Zn$_5$Au in P-62m, no. 189 / PET-OMat-S (machine-learned potential) / V/N: 15.3 Å³/atom
Ni2Pd5Sb in I4/mmm / r2SCAN / V/N: 14.6 Å³/atom
Al$_4$Ga$_2$As$_3$Sb$_3$ in P3m1, no. 156 / r²SCAN+D3(BJ) / V/N: 25.7 Å³/atom
Sc$_5$Se$_6$ in C2/m, no. 12 / r2SCAN / V/N: 21.8 Å³/atom
AgCeGe in P6$_3$mc, no. 186 / r2SCAN / V/N: 23.2 Å³/atom [experimental value: volume = 22.98 Å³/atom (diffraction)]
C14H18O6 in P-1 / r²SCAN+rVV10 / V/N: 8.2 Å³/atom [experimental value: volume = 8.98 Å³/atom (296 K, diffraction)]
NiFeHf$_4$ in I422, no. 97 / r2SCAN / V/N: 18.0 Å³/atom
cubic strontium titanium trioxide, (111)-plane biaxial strain: +2.4% / rigid-ion Morse (force field) / V/N: 12.5 Å³/atom [experimental value: unstrained SrTiO3 (Pm-3m): volume = 11.85 Å³/atom (diffraction)]
Rb$_2$TiCl$_6$ (rubidium hexachlorotitanate(IV)) in P-3m1, no. 164 / r²SCAN-L / V/N: 26.4 Å³/atom [experimental value: Rb2TiCl6 (Fm-3m): volume = 27.13 Å³/atom (diffraction)]
CdZn7Te8O32 in C2 / r²SCANh / V/N: 11.3 Å³/atom
MgLu$_2$O$_4$ in Cmcm, no. 63 / r2SCAN / V/N: 12.4 Å³/atom
Co$_3$PtZr$_2$Si$_2$Ge$_2$ in Pmm2, no. 25, SL with (m, n) = (1, 1) / PBEsol / V/N: 14.3 Å³/atom
PdPt$_4$Fe in P4/mmm, no. 123 / EAM (force field) / V/N: 14.2 Å³/atom
Pb$_2$Ge$_3$ in R-3m, no. 166 / PBEsol / V/N: 28.5 Å³/atom
Te$_{24}$O$_{49}$ in P1, no. 1 / r²SCAN+rVV10 / V/N: 15.0 Å³/atom
In3GaAs4 in P-4m2 / PBEsol / V/N: 26.8 Å³/atom
Pd$_9$Ni$_2$Mn in P4/mmm, no. 123 / r2SCAN / V/N: 14.3 Å³/atom
NbTaS$_4$ in P-6m2, no. 187 / rev-vdW-DF2 / V/N: 19.4 Å³/atom
HSbS$_2$ in C2/m, no. 12, (010)-plane biaxial strain: +0.8% / r²SCAN+D3(BJ) / V/N: 21.3 Å³/atom
Pt$_2$Re in Immm, no. 71 / r2SCAN / V/N: 14.8 Å³/atom
CdNaRbTe$_2$ in P2/c, no. 13 / PBEsol / V/N: 35.1 Å³/atom
MoBiO$_4$ in Cmcm, no. 63 / r2SCAN / V/N: 13.5 Å³/atom
Au$_2$HfSc in P4/mmm, no. 123 / r2SCAN / V/N: 19.4 Å³/atom
HgBaF$_4$ in P4/mmm, no. 123 / HSE06 / V/N: 17.0 Å³/atom